According to PET-OMAD-S (machine-learned potential), alpha-Zn2V2O7 (C2/c) has a volume of 13.3 Å3/atom. Measurements on Zn2V2O7 (C2/m) find a volume of 12.71 Å³/atom (diffraction).
According to r2SCAN meta-GGA, GaAl2C (P63/mmc) has a superconducting gap Δ of 0.36 meV, a relative spread of the superconducting gap of 150 %, a London penetration length of 45 nm, a ξ of 370 nm, an electronic heat capacity coefficient renormalised by electron-phonon coupling of 2.3 mJ/(K² mol of formula units) and a density of states at the Fermi level for both spins of 0.15 per eV per atom.
At the r2SCAN meta-GGA level, orthorhombic MnFeGa (Pnma) shows a largest atomic magnetic moment of 3.39 μB, a magnetisation μ0M of 1.69 T, a magnitude of the spin polarisation P at the Fermi energy of 26 % and an energy advantage of parallel spin alignment over the best alternative arrangement of 95 meV per magnetic atom.
At the HSE06 hybrid DFT level, a monoclinic InSbS(100) slab (C2/m) (S-terminated, with Sb beneath, from the bulk band edges) shows a surface ionization potential of 5.25 eV.
According to r²SCAN+rVV10 shifted to the HSE06 gap, C5H9NOS (P21/c) has a photon energy hν at the 1 per micron onset of direct absorption of 5.11 eV, a calculated excess of the optical onset over the energy gap of 0.06 eV, a photon energy hν at the 10 per micron onset of direct absorption of 5.37 eV, an optical absorption coefficient for vertical transitions at a wavelength of 589 nm of 0.00 per μm and an ideal PCE at 0.5 μm absorber thickness (direct transitions only) of 0.0 %.
According to r2SCAN meta-GGA, tetragonal Ti4GaAl5 (P4/m) has an EFG Vzz (Ti) of -3.05 ×10²¹ V/m², a ηQ(Ti) of 0.69, an unsigned quadrupole coupling constant (QCC) of Ti of 18.2 MHz, a highest nuclear quadrupole resonance frequency of titanium of 3.70 MHz, an EFG Vzz (Ga) of -6.63 ×10²¹ V/m² and a ηQ(Ga) of 0.00.
At the r²SCAN+rVV10 level, monoclinic SnGe2Cl6 (C2/c) shows an E_hull of 40 meV/atom, an atomisation energy per atom of 3.17 eV per atom, a ρ_calc of 3.21 g/cm3 and a ΔEf with SOC of -1.004 eV per atom.
At the DFT-LDA level, tetragonal Hf2Co (I4/mcm) shows a lowest zone-centre optic mode frequency (negative when imaginary) of 69.00 1/cm.
At the r2SCAN meta-GGA level, orthorhombic Ni2InSn2 (Pmmn) shows a Ni-3d N(EF) per eV per Ni atom of 0.32, an In-5s N(EF) per eV per In atom of 0.080, an In-5p N(EF) per eV per In atom of 0.13, a Sn-5s N(EF) per eV per Sn atom of 0.081 and a Sn-5p N(EF) per eV per Sn atom of 0.17.
According to r2SCAN meta-GGA, monoclinic Mg2CoZn2Cd (C2/m) has a net magnetic moment μ of 0.22 μB per atom.
At the r2SCAN meta-GGA level, rhombohedral Cs2KAl3F12 (R-3m) shows a frequency of the highest polar LO mode of 788 1/cm.
At the r²SCAN + SOC level, holes in orthorhombic Cu2CdSiTe2Se2 (Fmm2) (remark: The undoped crystal's own electrons and holes change the coefficient by 10 μV/K or more up to 10¹⁸ per cm³ at 600 K and up to 10¹⁹ at 900 K, and the second set's often at heavier doping and lower temperature too. Those values, of which some even have their sign reversed, hang on the gap, and on giving electrons and holes the same relaxation time. r2SCAN usually makes a gap too narrow. HSE06 gives these bands a gap of 1.08 eV) shows a Seebeck coefficient at 600 K and a carrier concentration of 1e+18 cm⁻³ of 521 μV/K, a Seebeck coefficient at 600 K and a carrier concentration of 1e+19 cm⁻³ of 398 μV/K, a Seebeck coefficient at 600 K and a carrier concentration of 1e+20 cm⁻³ of 231 μV/K and a Seebeck coefficient at 600 K and a carrier concentration of 1e+21 cm⁻³ of 119 μV/K.
According to r²SCAN+rVV10, monoclinic Nb2OTe2 (P2_1/m) has a volume of 22.3 Å3/atom.
According to WC, the (10-10) surface of MgLaAg2 (P63/mmc) (8.3 Å film) has an electronic DOS in a window of about ±0.2 eV centered on the Fermi energy of 0.808 states/eV per atom.
At the r²SCAN's bands fitted to HSE06's (with spin-orbit coupling) level, AgMg2AlSe4 (I-42m) shows a HSE06+SOC band gap of the bands used of 2.90 eV.
According to r2SCAN meta-GGA, tetragonal MnPt5Cu2 (I4/mmm) has a Re(ε) at 633 nm of -12 and an imaginary permittivity ε″ at 633 nm of 24.